Q: What does r2SCAN give for neutral antisite S on the Te sublattice (S_{Te}) in Pb4S2SeTe (C2) (32-atom simulation cell)?
A: The calculated max. energy gap near E_F is 0.837 eV and the calculated E_gap (HOMO-LUMO) is 0.837 eV.

In the lab, MgGeN2 (Pna21) shows a band gap of 4.28 eV (film, optical transmittance).
Q: What does r2SCAN give for a Sc-for-Ge substitution (Sc_{Ge}) in orthorhombic MgGeN2 (Pna21) (sublattice concentration 1/8)?
A: The calculated max. energy gap near E_F is 3.171 eV and the calculated E_gap (HOMO-LUMO) is 0.000 eV.

Q: What does DD-RSH-CAM give for a neutral In interstitial (In_{i}) in TlHgInCl6 (P312) (27-atom simulation cell) (remark: doubtful)?
A: The calculated max. energy gap near E_F is 1.879 eV.

When undoped V2O5 (Pmmn) is measured, the band gap is 2.06 eV (powder, diffuse reflectance).
Task: estimate the DD-r2SCANH result for Rh substituting for V in B-V2O5 (C2/c) (12.5% Rh) (remark: doubtful).
Answer: calculated max. energy gap near E_F 1.174 eV

Q: What does r2SCAN give for a P-for-Se substitution (P_{Se}) in Rb2ZnGeSe4 (I-42m) (sublattice concentration 1/16) (remark: doubtful)?
A: The calculated max. energy gap near E_F is 1.154 eV.

Q: What does r2SCAN+SOC give for Ga8PGeAs5Sb (P1) (middle pair)?
A: The calculated max. energy gap near E_F is 0.520 eV and the calculated E_gap (HOMO-LUMO) is 0.000 eV.

Q: What does PBEsol+D3 give for Cu substituting for Mg in MgZn2Se3 (I-4m2) (20% Cu) (remark: doubtful: the moment doesn't fit the electron count, so bands are partly filled on this k-mesh)?
A: The calculated max. energy gap near E_F is 1.238 eV and the calculated E_gap (HOMO-LUMO) is 0.000 eV.

Experiment gives undoped SrSnP2O8 (phase not stated) an optical gap of 3.76 eV (UV absorption edge, UV-Vis absorption).
Task: estimate the HSE06 result for a neutral O vacancy (2-fold site) in SrSnP2O8 (P-3) (36-atom cell).
Answer: calculated max. energy gap near E_F 5.365 eV and calculated E_gap (HOMO-LUMO) 5.365 eV

Q: What does HSE06 give for an As-for-Te substitution (As_{Te}) in MgCd2HgTe4 (I-4) (sublattice concentration 1/16) (remark: doubtful: the cells may be in different spin or electronic states, so their differences needn't come from the stated change)?
A: The calculated max. energy gap near E_F is 1.200 eV.

Task: estimate the HSE06 result for a Si-for-As substitution (Si_{As}) in In4AlP3As2 (Cm) (sublattice concentration 1/6).
Answer: calculated max. energy gap near E_F 1.099 eV and calculated E_gap (HOMO-LUMO) 0.000 eV

Q: What does HISS give for In substituting for Pb in a sheet of PbZnSeTe (1 in 9)?
A: The calculated max. energy gap near E_F is 0.897 eV, the calculated E_gap (HOMO-LUMO) is 0.852 eV, the total spin magnetic moment of the cell is 1 μ_B and the largest atomic spin magnetic moment is 0.148 μ_B.

Experiment gives undoped FeNbO4 (monoclinic, P2/c) an optical gap of 2.04 eV (powder, diffuse reflectance).
Q: What does HSE06 give for the neutral H interstitial (H_{i}) in monoclinic FeNbO4 (P2/c) (24-atom simulation cell)?
A: The calculated max. energy gap near E_F is 1.807 eV, the calculated E_gap (HOMO-LUMO) is 0.906 eV, the total spin magnetic moment of the cell is 19 μ_B and the largest atomic spin magnetic moment is 4.241 μ_B.